monoclinic Ba2Mg2SeS3 in C2/m was studied in r2SCAN+rVV10, where its volume per atom equals 26.9 A^3/atom.
cubic MgPt3H in Pm-3m was studied in GGA-PBE, where its volume per atom equals 13.1 A^3/atom.
hexagonal TiP in P63/mmc was studied in r2SCAN+SOC, where its volume per atom equals 15.5 A^3/atom.
Within r2SCAN+rVV10, monoclinic NaCuO2 in C2/m is found to have a volume per atom of 11.1 A^3/atom. In experiments on NaCuO2 (C2/m), the volume is 11.44 Å³/atom (diffraction).
Ti2CS MAX phase ((0001) in-plane biaxial strain of -1%) was studied in GGA-PBEsol, where its volume per atom equals 11.9 A^3/atom. Experimentally, unstrained Ti2CS (P63/mmc) has a volume of 12.49 Å³/atom (diffraction).
hexagonal Li3B4C4 in P-6m2 was studied in r2SCAN+rVV10, where its volume per atom equals 8.2 A^3/atom.
trigonal In3P2As in P3m1 was studied in GFN1-xTB (tight binding), where its volume per atom equals 27.0 A^3/atom.
Within GGA-PBEsol, YCo4Ge2 in P42/mnm is found to have a volume per atom of 13.4 A^3/atom.
triclinic (POBr3)2(Br2) in P-1 was studied in r2SCAN+D4, where its volume per atom equals 32.2 A^3/atom.
trigonal Ag8O3 in P-3m1 was studied in r²SCAN, where its volume per atom equals 15.0 A^3/atom.
tetragonal NpPt2Si2 in P4/nmm was studied in r²SCAN, where its volume per atom equals 17.5 A^3/atom.
Within r²SCAN, AlB2-type YB2 in P6/mmm is found to have a volume per atom of 12.1 A^3/atom. Experimentally, it has a volume of 12.12 Å³/atom (diffraction).
Zr2RuSi in P63/mmc was studied in AM05, where its volume per atom equals 18.3 A^3/atom.
cubic Nb3VFe4Sb4 in P-43m was studied in GGA-PBEsol, where its volume per atom equals 16.7 A^3/atom.
Within r²SCAN, Pt2CuGe3 in P-4m2 is found to have a volume per atom of 17.4 A^3/atom.
tetragonal BaNb2(CN)8 in P422 was studied in GGA-PBEsol, where its volume per atom equals 15.7 A^3/atom.